Calculations on Ga2RuCa2 (space group Immm) with DFT-r2SCAN yield an ε_2^inter(0.5 eV) of 27, an ε_2^inter(0.75 eV) of 25, an ε_2^inter(1 eV) of 21, an ε_2^inter(1.25 eV) of 29, an ε_2^inter(1.5 eV) of 22 and an ε_2^inter(2 eV) of 13. Calculations on In13P11S3 (space group P3) with DFT-r2SCAN yield a calculated E_g (direct) of 1.29 eV. Calculations on ZnMgBa2N (space group P4/mmm) with DFT-r2SCAN yield a DOS within ~0.4 eV of E_F of 0.632 states/eV per atom. Calculations on SnCrF7 (space group P21/c) with r²SCAN+U+rVV10 yield a cell volume per atom of 11.8 Å3/atom. With DFT-r2SCAN, we obtain for antiperovskite AgFe3N a Re ε_r at 633 nm wavelength of 2.4 and a dielectric loss factor ε″ at 633 nm wavelength of 20. Experimentally, FeS2 (Pa-3) has a bulk modulus of 147 GPa (pyrite, single crystal, 298 K, derived from single-crystal elastic constants). With rev-vdW-DF2, we obtain for cubic FeS2 a bulk elastic modulus of 163 GPa. Measurements on AgBr (phase not stated) find a smallest direct gap of 4.44 eV (4.2 K, exciton peak plus binding energy, optical absorption). With TASK, we obtain for rock-salt AgBr (at the r2SCAN geometry) a calculated E_g (direct) of 4.30 eV. Experiment gives Fe2S3O12 (phase not stated) a density of 3.1 g/cm³ (given as specific gravity). Calculations on monoclinic Fe2S3O12 with r²SCAN+U yield an energy above hull (E_hull) of 0.0 meV per atom and a volumetric mass density of 3.18 g/cc. Calculations on SeO3 (space group Cmcm) (at 4 GPa) with r²SCAN+D3(BJ) (remark: doubtful) yield a hole eff. mass (directional harmonic avg.) of 2.172 m0. With r²SCAN+rVV10, we obtain for SnGa2BaS6 (space group C2/c) a calculated bandgap of 0.76 eV. With DFT-r2SCAN, we obtain for AlAgBa2 (space group P21/m) a Ba 5d projected DOS at the Fermi level (states/eV per Ba atom) of 0.56, an Ag 4d projected DOS at the Fermi level (states/eV per Ag atom) of 0.028 and an Al 3p projected DOS at the Fermi level (states/eV per Al atom) of 0.52. With r²SCAN on a learned potential's paths, we obtain for O migration by the vacancy mechanism in Mg6PdO8 (space group Fm-3m) (charge: -2, path: the easiest) a migration barrier E_m of 1.99 eV. Calculations on 3R-WS2 (space group R3m) with DFT-r2SCAN yield a Fröhlich coupling constant α_h of 0.0026 and a Fröhlich α for electrons of 0.0024. With DFT-r2SCAN, we obtain for Zn9Y3Si2 (space group Immm) an ε_2^inter(0.5 eV) of 62, an ε_2^inter(0.75 eV) of 52, an ε_2^inter(1 eV) of 41, an ε_2^inter(1.25 eV) of 30, an ε_2^inter(1.5 eV) of 24 and an ε_2^inter(2 eV) of 23. Experiment gives La3Pd4Si4 (Immm) an electron–phonon coupling constant of 0.52 (polycrystal, by McMillan's formula, McMillan formula with mu* = 0.13) and a superconducting temperature of 2.15 K. Calculations on La3Pd4Si4 (space group Immm) with DFT-r2SCAN yield an Eliashberg coupling constant λ of 0.73, a share of the total EPC constant due to the three lowest-frequency phonon branches of 22 %, a superconducting transition temperature of 4.1 K, an anisotropic superconducting transition temperature of 4.6 K, a Tc (McMillan) of 4.5 K and an Allen-Dynes superconducting critical temperature of 4.7 K. With DFT-HSE06, we obtain for TiPd5P (space group P4/mmm) a bulk elastic modulus of 190 GPa. Calculations on Ba3Hf2S7 (space group I4/mmm) with r²SCAN+rVV10 shifted to the HSE06 gap yield a calculated absorption onset relative to the band gap of 0.37 eV, a photon energy at which the direct absorption coefficient reaches 10 μm⁻¹ of 2.73 eV, a direct-transition absorption coefficient α(589 nm) of 1.0 per μm and a photovoltaic efficiency limit of a 0.5 μm film from direct optical transitions of 16.2 %. With DFT (LDA), we obtain for TiSn2O6 (space group P-31m) a calculated bandgap of 2.27 eV. Calculations on Ta3Sb(PO4)6 (space group R3) with DFT-r2SCAN yield a first-neighbor distance r(P–O) of 1.49 Å, a first-neighbor distance r(Ta–O) of 1.94 Å and a first-neighbor distance r(Sb–O) of 2.20 Å. With DFT-r2SCAN, we obtain for AlIn3Te6 (space group R3) a formation energy of -0.36 eV atom⁻¹. Calculations on V4Cs2O9 (space group P42/m) with r²SCAN+U yield a Cs 5p orbital occupancy per atom of 6.0, a centre of gravity of the occupied Cs 5p states with respect to the top of the valence band of -7.99 eV, a V 3d orbital occupancy per atom of 3.0, a centre of gravity of the occupied V 3d states with respect to the top of the valence band of -3.41 eV, an O 2p orbital occupancy per atom of 4.9 and a centre of gravity of the occupied O 2p states with respect to the top of the valence band of -3.88 eV. Calculations on Cs2RuCl2Br4 (space group I4/mmm) with DFT (LDA) yield a DOS within ~0.4 eV of E_F of 0.514 states/eV per atom, a spin polarisation of the electronic states near the Fermi level of -68.68 % and a largest atomic spin magnetic moment of 1.380 Bohr magnetons. With DFT-r2SCAN, we obtain for AuOF (space group R-3) an in-plane (ab) hole effective mass of 7.9 m0 and a m*_h,∥c of 7.2 m0. With r²SCAN with HSE06 band edges, we obtain for As on Al's site in alpha-Al2O3 (space group R-3c) an unpaired electron count at charge +2 of 0.00, an unpaired electron count at charge 0 of 0.00, an unpaired electron count at charge -1 of 1, an unpaired electron count at charge -2 of 0.00 and an unpaired electron count at charge -4 of 0.00. With DFT-r2SCAN, we obtain for Cu4Ca4Si3 (space group Cmcm) an unscreened Drude plasma frequency ħω_p of 2.69 eV, a minimum unscreened plasma energy over polarizations of 1.78 eV, a lowest plasmon excitation energy of 13.18 eV, a −Re(ε)/Im(ε) at a wavelength of 633 nm of 0.01, a solar absorptance of an opaque sample of 46 % and a daylight transmittance of a 10 nm film of 29 %. Calculations on Au3Os5Ta24 (space group C222) with DFT-r2SCAN yield a shear modulus G of 119 GPa and a Young's modulus of 308 GPa. Calculations on MgZn3Se4 (space group I-42m) with DFT-r2SCAN (remark: signs depend on the cell's orientation) yield a piezo constant e14 of -0.07 C m⁻² and a piezo constant e36 of -0.07 C m⁻². Calculations on TaHfCa2N4 (space group P2/m) with DFT-r2SCAN yield a cell volume per atom of 12.4 Å3/atom. With r²SCAN+U, we obtain for Sr3Cr2Ge3O12 (space group Ia-3d) an energy above hull (E_hull) of 0.0 meV per atom and a volumetric mass density of 5.19 g/cc. Calculations on Sr6SeTeS4 (space group C2) with PET-OMat-S (machine-learned potential) yield a cell volume per atom of 30.1 Å3/atom. Calculations on WMnAcKO6 (space group R3) with DFT-r2SCAN yield a volumetric mass density of 7.57 g/cc, an energy relative to competing phases of 9 meV per atom and a cohesive energy (E_coh) of 5.94 eV atom⁻¹. Calculations on Zn2Ag4MgLa (space group R-3m) with DFT-r2SCAN yield a L* value of 87, an a* (CIELAB colour) of 0.00, a CIE 1976 b* coordinate of 12 and a CIE 1976 a,b chroma of 12.